Experimental results

Researchers measured Pt2FeNi (ferronickelplatinum, P4/mmm, Z = 1) and found that its unit cell volume is 54.47 Å³, or 13.62 Å³ per atom.
Researchers measured YbCuGe (alloy, P63/mmc, 6 atoms per cell, powder X-ray diffraction) and found that its unit cell volume is 106 Å³, or 17.67 Å³ per atom.
When SmB2Ru3 (P6/mmm, 6 atoms per cell, diffraction) is measured, the unit cell volume is 79.54 Å³, or 13.26 Å³ per atom.
When CoAl2O4 (spinel, Fd-3m, Z = 8) is measured, the unit cell volume is 532.6 Å³, or 9.51 Å³ per atom.
When HoNi2P2 (I4/mmm, Z = 2, diffraction) is measured, the unit cell volume is 138.3 Å³, or 13.83 Å³ per atom.
Researchers measured Ag3F8 (P21/c, Z = 2, diffraction) and found that its unit cell volume is 301.6 Å³, or 13.71 Å³ per atom.
When Mn2As (Cu2Sb type, P4/nmm, Z = 2) is measured, the unit cell volume is 89.3 Å³, or 14.88 Å³ per atom.
When NaLi3(H2N)4 (I-4, Z = 2, X-ray diffraction) is measured, the unit cell volume is 295.3 Å³, or 9.23 Å³ per atom.
When BiCuSeO (ZrCuSiAs type, P4/nmm, Z = 2) is measured, the unit cell volume is 137.7 Å³, or 17.22 Å³ per atom.
Researchers measured NaBrO3 (cubic, P213, 20 atoms per cell, 300 K) and found that its unit cell volume is 301.4 Å³, or 15.07 Å³ per atom.
Researchers measured TiInPd2 (Fm-3m, Z = 4) and found that its unit cell volume is 257.9 Å³, or 16.12 Å³ per atom.
When Ag5Pb2O6 (P31m, Z = 1, diffraction) is measured, the unit cell volume is 196.4 Å³, or 15.10 Å³ per atom.
Researchers measured YNi2 (C15, Fd-3m, Z = 8) and found that its unit cell volume is 370.5 Å³, or 15.44 Å³ per atom.
Researchers measured LaMo6S8 (rhombohedral, R-3, Z = 3, hexagonal axes) and found that its unit cell volume is 826.9 Å³, or 18.38 Å³ per atom.
When LiH (rock-salt, Fm-3m, Z = 4, 673 K, natural lithium, x-ray diffraction) is measured, the unit cell volume is 71.94 Å³, or 8.99 Å³ per atom.
Researchers measured NbAlRu2 (Fm-3m, 16 atoms per cell, 295 K, powder X-ray diffraction) and found that its unit cell volume is 232.7 Å³, or 14.54 Å³ per atom.
When Sr7Mn4O12 (P21/c, 46 atoms per cell, diffraction) is measured, the unit cell volume is 674.4 Å³, or 14.66 Å³ per atom.
When Li8PtO6 (R-3, hexagonal axes, Z = 3, X-ray diffraction) is measured, the unit cell volume is 381.2 Å³, or 8.47 Å³ per atom.
When GeTe2O6 (P21/c, 18 atoms per cell, 293 K, diffraction) is measured, the unit cell volume is 266.5 Å³, or 14.81 Å³ per atom.
When Th3Ge2 (tetragonal, P4/mbm, 10 atoms per cell) is measured, the unit cell volume is 264.9 Å³, or 26.49 Å³ per atom.
When MgCu1.5Ge0.5 (alloy, MgZn2 type, P63/mmc, 12 atoms per cell, x-ray diffraction) is measured, the unit cell volume is 176.4 Å³, or 14.70 Å³ per atom.
Researchers measured TiS2 (P-3m1, Z = 1, diffraction) and found that its unit cell volume is 57.42 Å³, or 19.14 Å³ per atom.
When PbIF (P4/nmm, 6 atoms per cell) is measured, the unit cell volume is 156.9 Å³, or 26.15 Å³ per atom.
Researchers measured EuTiO3 (cubic perovskite, Pm-3m, Z = 1) and found that its unit cell volume is 58.86 Å³, or 11.77 Å³ per atom.